Simulation summary

According to DFT-r2SCAN, L12 TiRh3 has a resistivity ρ at 300 K of 12 μΩ-cm.
Measurements on BaSe (Fm-3m) find a volume of 35.94 Å³/atom (diffraction). According to optB88-vdW, rock-salt BaSe [Fm-3m] has a volume per atom of 37 Å3/atom.
According to DFT-r2SCAN, MgGaAlS4 [I-4] has a largest component of the Pockels tensor of 1.94 pm/V, a maximum electro-optic figure of merit n³r of 18.7 pm/V and a maximum electro-optic figure of merit n³r/ε (ε along the field) of 2.59 pm/V.
At the DFT-r2SCAN level, the (1 0 0) surface of La6N3SeS2 [C2/m] (outermost layer La, subsurface NS) shows an outward relaxation of surface La atoms relative to the slab center of -0.12 Å.
At the DFT-r2SCAN level, Ag6SbAsS6 [R3] shows an EFG Vzz (Sb) of -23.0 ×10²¹ V/m², an asymmetry parameter η of the Sb EFG tensor of 0.00, a Sb NQCC (absolute value) of 301 MHz, a max. NQR freq. (Sb) of 90.4 MHz, an EFG Vzz (As) of -17.2 ×10²¹ V/m² and an asymmetry parameter η of the As EFG tensor of 0.00.
According to r2SCAN+rVV10 shifted to the HSE06 gap, C14H18CuMo4N10O13 [P-1] has a refractive index in the long-wavelength limit of 1.90, an optical permittivity ε_opt of 3.63, a refractive index at a wavelength of 589 nm of 1.95, a long-wavelength Δn of 0.155, a birefringence value (Δn) at λ = 589 nm of 0.164 and an Abbe number Vd of 26.
At the r2SCAN+U shifted to the HSE06 gap level, ZrV(PO4)2 [C2/m] shows a computed E_onset − Eg of 0.34 eV, a photon energy hν at the 10 per micron onset of direct absorption of 3.06 eV, a direct-transition absorption coefficient α(589 nm) of 0.00 per μm and an ideal solar cell efficiency for a 0.5 μm thick absorber with direct absorption only of 7.6 %.
At the DFT-r2SCAN level, Sc2AuGa2 [P4/mbm] shows a real part of the dielectric constant at a wavelength of 633 nm of 5.4 and an imaginary permittivity ε″ at 633 nm of 20.
At the DFT-r2SCAN level, Bi2CuO4 [P4/ncc] shows a heat of formation of -1.2 eV atom⁻¹.
At the DFT-HSE06 level, SrSnO2 [Pmmn] shows a computed direct gap Eg^dir of 1.89 eV.
At the revPBE+D3 level, infinite-layer LaNiO2 shows a G_iso of 68.3 GPa, a polycrystalline elastic modulus E of 178 GPa, a Poisson's ratio (polycrystalline average) of 0.304, a C11 of 304 GPa, a C12 of 125 GPa and a C13 of 71.6 GPa.
According to DFT-HSE06, SrTcBr6 [C2/m] has a computed Eg (monolayer) of 2.76 eV.
At the DFT-r2SCAN level, Li3PaSn2Se6 [C2/m] shows an EFG Vzz (Pa) of 6.69 ×10²¹ V/m², an asymmetry parameter η of the Pa EFG tensor of 0.50, an EFG Vzz (Sn) of 0.53 ×10²¹ V/m² and an asymmetry parameter η of the Sn EFG tensor of 0.03.
At the DFT-r2SCAN level, BaCa3Zn4Ge4 [C2/m] (uniaxial strain ∥ [001]: -2.4%) shows an electronic density of states near the Fermi level (within about 0.4 eV) of 0.202 states/eV per atom, a total energy per atom referenced to zero strain of 5.636 meV atom⁻¹ and a uniaxial tensile stress (negative in compression) of -3.258 GPa.
At the DFT-r2SCAN level, Mo3FeRh6 [P21/m] shows a heat of formation of -0.2 eV atom⁻¹.
At the r2SCAN+rVV10 level, the orthorhombic Al2TiO5(010)/cubic C(110) interface shows a shortest interfacial contact distance of 1.41 Å.